Calculated properties

r²SCAN gives NaMnSb [P4/nmm] (remark: not the ground state) an atomic volume of 27.5 Å^3/atom.
r²SCAN gives YScCSe [P-6m2] an atomic volume of 18.3 Å^3/atom.
rev-vdW-DF2 gives CdSnSeTe [R3̄m] an atomic volume of 28.5 Å^3/atom.
r²SCAN gives Zr₆TiN₆H₂ [R3m] an atomic volume of 11.1 Å^3/atom.
mBEEF predicts that MoFe₂GaN [P4/mmm] has an atomic volume of 11.7 Å^3/atom.
r²SCAN gives lithium metagermanate [C2/c] an atomic volume of 8.4 Å^3/atom. In experiments on Li2GeO3 (Cmc21), the volume is 10.66 Å³/atom (diffraction).
r2SCAN+rVV10 predicts that Mg3Sb2 [Ia-3] has an atomic volume of 29.2 Å^3/atom. In experiments on Mg3Sb2 (P-3m1), the volume is 26.18 Å³/atom (diffraction).
GGA-PBEsol predicts that Li₂SrGeS₄ [I4̄2m] has an atomic volume of 20.4 Å^3/atom. When Li2SrGeS4 (I-42m) is measured, the volume is 20.73 Å³/atom (293 K, diffraction).
r²SCAN predicts that Ca₃LaGe₄ [Imm2] has an atomic volume of 25.2 Å^3/atom.
r²SCAN predicts that ScFe₃B₂ [P6/mmm] has an atomic volume of 10.7 Å^3/atom.
SevenNet-l3i5+D3(BJ) (machine-learned potential) predicts that CdHgSeTe [R3m] (+2% biaxial strain in the (0001) plane) has an atomic volume of 32.7 Å^3/atom.
r²SCAN predicts that Ti3GaC [Pm-3m] has an atomic volume of 14.3 Å^3/atom.
MS0 predicts that NbRhAl2 [P4/mmm] has an atomic volume of 14.8 Å^3/atom.
r²SCAN predicts that Li3CmSb2 [P-3m1] has an atomic volume of 21.9 Å^3/atom.
r²SCAN predicts that Pd₆PtGeTe₂ [I4mm] has an atomic volume of 17.0 Å^3/atom.
HSE06+D3 predicts that BiSnO₂Cl [I4mm] has an atomic volume of 17.8 Å^3/atom.
HSE predicts that Ag₂PbSiTe₄ [I4̄2m] has an atomic volume of 33.9 Å^3/atom.
HSEsol predicts that Ba8Hf3Zr5O24 [R-3m] has an atomic volume of 14.3 Å^3/atom.
GGA-PBEsol predicts that ScPd4ZnGa2 [P4/mmm] (P4/mmm order with 100% unlike pairs) has an atomic volume of 14.8 Å^3/atom.
HSE gives silver thiocyanate [R3m] an atomic volume of 23.6 Å^3/atom. As measured, AgSCN (C2/c) has a volume of 18.00 Å³/atom (293 K, diffraction).
r²SCAN predicts that Ba₈PdIn₂ [C2/m] has an atomic volume of 44.4 Å^3/atom.
SevenNet-l3i5 (machine-learned potential) predicts that AgAuGa₂Se₄ [I4̄] (+2.25% uniaxial strain along [100]) has an atomic volume of 25.9 Å^3/atom.
GGA-PBEsol gives triiron aluminide [Fm3̄m] an atomic volume of 11.3 Å^3/atom.
r2SCAN+rVV10 predicts that InOCl [Pmmn] has an atomic volume of 19.3 Å^3/atom.
HSE predicts that Sn₂Te₃ [P1] (+0.5% biaxial strain in the (001) plane) has an atomic volume of 33.9 Å^3/atom.
GGA-PBE predicts that cobalt triantimonide skutterudite has an atomic volume of 23.7 Å^3/atom. When it is measured, the volume is 23.05 Å³/atom (diffraction).
r²SCAN gives Sc₃Te [P4/mmm] an atomic volume of 23.4 Å^3/atom.
r²SCAN predicts that BaLuO₆I [P312] has an atomic volume of 16.5 Å^3/atom.
r²SCAN gives Ba₄Au₃ [C2/m] an atomic volume of 42.4 Å^3/atom.
r2SCAN+rVV10 predicts that C7H7AsO4 [P21/c] has an atomic volume of 9.9 Å^3/atom.
r2SCAN+rVV10 gives p-chloranil (C₆Cl₄O₂) (at 4.5 GPa) an atomic volume of 13.7 Å^3/atom. As measured, C6Cl4O2 (P21/c) at ambient pressure has a volume of 16.71 Å³/atom (123 K, diffraction).
LDA gives CsPbTlCl₆ [P312] (-1% biaxial strain in the (11-20) plane) (remark: doubtful: it relaxed to a cell whose proportions differ from the given one's by over 8%) an atomic volume of 33.3 Å^3/atom.